Calculated properties

GGA-PBEsol predicts that alpha-BeO has a lowest zone-centre optic mode frequency (negative when imaginary) of 323.7 cm-1, an average linear CTE at room temperature of 4.342 10⁻⁶/K, a linear thermal expansion coefficient perpendicular to the c axis at room temperature of 4.518 10⁻⁶/K, an αc at room temperature of 3.989 10⁻⁶/K, a thermodynamic Grüneisen parameter γth at room temperature of 0.910 and a Cp (300 K) of 25.88 J/(mol K). In experiments on BeO (P63mc), the linear thermal expansion coefficient is 7.6 10⁻⁶/K (ceramic, 298 to 423 K), the linear thermal expansion coefficient is 7.1 10⁻⁶/K (in the basal plane, 301 to 525 K), the linear thermal expansion coefficient is 6.3 10⁻⁶/K (along c, 301 to 525 K), the Grüneisen parameter is 1.19 (298 K) and the heat capacity is 25.6 J/(mol K) (298.15 K, evaluated compilation).
PBEsol, quasi-harmonic to first order, at constant pressure predicts that Ni3HgN (nickel mercury nitride) in Pm-3m, #221 has a heat capacity at constant pressure at 300 K by PBEsol of 114.5 J/(mol K).
GGA-PBEsol predicts that fcc Ca in Fm-3m, #225 has a Cp (300 K) of 25.60 J/(mol K) and an entropy S at T = 298.15 K of 42.30 J/(mol K). Measurements on it find a heat capacity of 25.9 J/(mol K) (α, fcc) and a standard entropy of 9.9 cal/(mol K) (α, 298 K).
GGA-PBEsol gives CsCl-type CoAl an average linear CTE at room temperature of 9.143 10⁻⁶/K, a thermodynamic Grüneisen parameter γth at room temperature of 1.672, a Cp (300 K) of 43.86 J/(mol K) and an entropy S at T = 298.15 K of 42.08 J/(mol K). Measurements on it find a standard entropy of 54.4 J/(mol K) (cubic, 298 K).
PBEsol+DMFT at 600 K with a fixed double counting, paramagnetic gives Ni3S2 (nickel sulfide) in Cmcm, #63 a charge gap of the paramagnetic DMFT solution of 0.0 eV, a ratio of the DMFT effective mass to the band mass of 1.7, a Sommerfeld coefficient γ per formula unit from DMFT of 13.8 mJ/(mol K²), a largest DMFT instantaneous local moment m_inst along the spin quantisation axis of 1.05 Bohr magnetons and a maximum persistent local magnetic moment along one axis in the paramagnetic state (DMFT) of 0.2 Bohr magnetons. Measurements on Ni3S2 (R32) find a band gap of 0 eV (a metal, no gap) and a Sommerfeld coefficient of 8.1 mJ/(mol K²) (at low temperatures, by heat-pulse calorimetry).
a learned potential, harmonic, on a structure that the potential relaxed and DFT didn't predicts that Li4PbO4 in P-43m has an upper-to-lower edge frequency ratio of the lowest phonon band gap (machine-learning potential, 1 if no gap) of 1.61, a zero-point vibrational energy (ZPVE) from a machine-learning interatomic potential of 75.6 meV per atom and a vibrational contribution to the entropy at T = 298 K (ML potential) of 143.1 J/(mol K).
PBEsol, harmonic gives CsCuZnS2 (cesium copper zinc sulfide) in I-4m2, #119 (element: Cu) an edge ratio ν_high/ν_low of the lowest-frequency vibrational band gap calculated with PBEsol (1 if no gap opens) of 1.35, a ZPE (PBEsol) of 27.5 meV per atom, a phonon entropy at 298 K calculated with the PBEsol functional of 195.5 J/(mol K), a harmonic lattice specific heat at 298 K computed with the PBEsol functional of 118.0 J/(mol K), an average Cu vibrational frequency (PBEsol) of 90 cm-1 and a one-dimensional root mean square displacement of copper atoms at 298 K (PBEsol) of 0.150 Å.
a learned potential, harmonic, on a structure that the potential relaxed and DFT didn't predicts that Rb2Ag2ZrS4 in C222 (element: Rb) has an upper-to-lower edge frequency ratio of the lowest phonon band gap (machine-learning potential, 1 if no gap) of 1.07, a zero-point vibrational energy (ZPVE) from a machine-learning interatomic potential of 29.1 meV per atom, a vibrational contribution to the entropy at T = 298 K (ML potential) of 358.2 J/(mol K), a Rb phonon band center (MLIP) of 64 cm-1 and a single-axis rms vibrational amplitude of rubidium at 298 K with a machine learning interatomic potential of 0.175 Å.
a learned potential, harmonic, on a structure that the potential relaxed and DFT didn't predicts that K2BrCl in Cmc21, #36 has an upper-to-lower edge frequency ratio of the lowest phonon band gap (machine-learning potential, 1 if no gap) of 1, a zero-point vibrational energy (ZPVE) from a machine-learning interatomic potential of 20.1 meV per atom and a vibrational contribution to the entropy at T = 298 K (ML potential) of 173.6 J/(mol K).
a learned potential, harmonic, at constant volume, on a structure that the potential relaxed and DFT didn't predicts that Cs6PdAu4H18 in I4/mmm has a harmonic heat capacity at 298 K by a learned potential of 415 J/(mol K).
PBEsol, harmonic predicts that YAu2Si2 in I4/mmm has an edge ratio ν_high/ν_low of the lowest-frequency vibrational band gap calculated with PBEsol (1 if no gap opens) of 1.65, a ZPE (PBEsol) of 32.0 meV per atom and a phonon entropy at 298 K calculated with the PBEsol functional of 185.0 J/(mol K).
PBEsol+Gutzwiller gives KFe2As2 (potassium iron arsenide) in I4/mmm, #139 a mass enhancement in the Gutzwiller approximation of 1.29, an electronic specific heat coefficient per formula unit (Gutzwiller approximation) of 21.1 mJ/(mol K²) and an RMS local magnetic moment along one axis on the most magnetic site (Gutzwiller approximation) of 1.78 Bohr magnetons. Experiment gives it a Sommerfeld coefficient of 93 mJ/(mol K²).
r2SCAN+rVV10, harmonic gives orthorhombic Cu2GeSe3 (element: Ge) an entropy of lattice vibrations at 298 K at the r2SCAN level of 221.4 J/(mol K), a r2SCAN Ge-projected mean phonon frequency ⟨ω⟩ of 179 cm-1 and a mean force constant of Ge (r2SCAN) of 165 N/m. When it is measured, the standard entropy is 233.3 J/(mol K) (298 K, EMF).
PBEsol, harmonic, at constant volume predicts that K3PdC2 in P-31m has a harmonic lattice specific heat at 298 K computed with the PBEsol functional of 129.6 J/(mol K).
GGA-PBEsol predicts that Cu2ZnGeTe4 in I-42m has a lowest zone-centre optic mode frequency (negative when imaginary) of 50.85 cm-1, an average linear CTE at room temperature of 8.167 10⁻⁶/K, a thermodynamic Grüneisen parameter γth at room temperature of 0.932, a Cp (300 K) of 193.20 J/(mol K) and an entropy S at T = 298.15 K of 325.20 J/(mol K).
PBEsol, quasi-harmonic to first order, at constant pressure predicts that KTh2Te6 (potassium thorium telluride) in Amm2, #38 has a heat capacity at constant pressure at 300 K by PBEsol of 225.0 J/(mol K).